DFT results

compound & space group & system & theory & remark & result & expt. \\
\hline
1T-platinum(IV) selenide & P-3m1, No. 164 & - & r2SCAN+rVV10 & - & mean Bader basin volume (Pt) 17.9 Å³; mean Bader basin volume (Se) 22.8 Å³ & - \\
TaPd intermetallic & P4/nmm, No. 129 & - & DFT-r2SCAN & - & energy of formation -0.38 eV/atom & - \\
Cu3Sn intermetallic & Pm-3m, No. 221 & - & optB88-vdW & - & volume 14.7 Å³/atom & Cu3Sn (Cmcm): volume 14.28 Å³/atom (293 K, diffraction) \\
ScHCl & R-3m, No. 166 & 2D slab, 3L & DFT-r2SCAN & - & work function 3.70 eV & - \\
Fd-3m ScNi2(100) on Pm-3m ZrRu(110) & - & - & r2SCAN+rVV10 & - & work of separation 3.80 J/m²; shortest distance across 2.47 Å; contact potential 0.08 eV & - \\
yttrium silver tin sulfide YAgSn2S4 & P2/m, No. 10 & - & DFT-r2SCAN & - & energy of formation -0.91 eV/atom & - \\
Ba5P3H & P63/mcm & - & r2SCAN+rVV10 & has imaginary modes & most imaginary phonon frequency -23 cm-1; highest phonon frequency 644 cm-1 & - \\
Mg6Ag5Ga intermetallic & Cmmm, No. 65 & - & DFT-r2SCAN & - & interband ε2 (3 eV) 4.1; interband ε2 (5 eV) 2.2 & - \\
Mg4Te3Se & R3m & electrons & HSE06 with spin–orbit coupling & - & Seebeck coefficient at 600 K (doping 1e+18 per cm³) -391 μV/K; Seebeck coefficient at 600 K (doping 1e+19 per cm³) -202 μV/K; Seebeck coefficient at 600 K (doping 1e+20 per cm³) -66 μV/K & - \\
Ti (10-10) (P6_3/mmc) grown on CaO (100) (Fm-3m) & - & - & r2SCAN+rVV10 & this method failed a lab check: work of separation & work of separation 1.49 J/m² & - \\
(Al0.75Y0.25)2O3 & R-3c, No. 167 & configurationally random alloy & DFT-HSE06 & The cell didn't keep the structure that is given, since its atoms moved up to 1.3 Å from their sites, so its values are those of a distorted form & calculated band gap with spin-orbit coupling 6.11 eV & - \\
LaP2 & P21/c & - & DFT-r2SCAN & - & electron density of states mass 0.69 m_e; effective density of conduction states at 300 K 1.4e+19 per cm³; distance to the next conduction band 0.00 eV; hole mass 0.51 m_e; hole density of states mass 0.67 m_e; effective density of valence states at 300 K 1.4e+19 per cm³ & - \\